Computed values

Formula	Space group	Case	Functional	Remark	Result	experiment
xenotime TmPO4	-	-	AM05	without LO-TO splitting	highest optical phonon frequency at Γ 1050 cm-1	highest zone-centre phonon 1065 cm⁻¹ (single crystal, 295 K, polarised Raman scattering)
Ti4PtAg	P4/mmm, No. 123	-	PET-OMat-S (machine-learned potential)	-	volume 16.9 Å³ per atom	-
Zn2TiO4	C2/m, No. 12	-	r²SCAN	-	K/G 1.55; longitudinal sound velocity 5.41 km/s; transverse acoustic velocity 3.18 km/s; average speed of sound 3.53 km/s; Debye characteristic temperature 469 K; lower limit of lattice thermal conductivity 1.3 W/m·K	-
SrNb2O6	Pbam, No. 55	p-type conduction	r2SCAN+SOC	-	Seebeck coefficient S at T = 600 K and doping concentration 1e+18 cm⁻³ 771 uV/K; Seebeck coefficient S at T = 600 K and doping concentration 1e+19 cm⁻³ 572 uV/K; Seebeck coefficient S at T = 600 K and doping concentration 1e+20 cm⁻³ 375 uV/K; Seebeck coefficient S at T = 600 K and doping concentration 1e+21 cm⁻³ 186 uV/K	-
AuPS4	P-1, No. 2	-	r2SCAN+rVV10	-	phosphorus electric field gradient (V_zz) -1.60 ×10²¹ V/m²; quadrupole asymmetry parameter for phosphorus 0.36	-
CaPtO3	Cmcm	-	r2SCAN shifted to the HSE06 gap	-	direct absorption edge (α = 1 μm⁻¹) 3.32 eV; computed excess of the optical onset over the energy gap 0.23 eV; direct absorption edge (α = 10 μm⁻¹) 3.98 eV; α_dir(589 nm) 0.00 per μm; maximum theoretical PV efficiency for a 0.5-micrometer-thick absorber (direct absorption only) 2.0 %	-
La2GeS	I41/amd, No. 141	-	r2SCAN+rVV10	-	fraction of incident sunlight absorbed by an opaque specimen 61 %; daylight transmission at 10 nm thickness 48 %; width of the hyperbolic frequency range 0.00 eV; ⟨ε_2^inter⟩ (800–2500 nm) 17	-
oP10-CrB4(100)/rhombohedral YOF(0001)	-	-	r2SCAN+rVV10	-	shortest interatomic distance across the interface 2.00 angstrom; dipole potential step across the interface 0.94 eV	-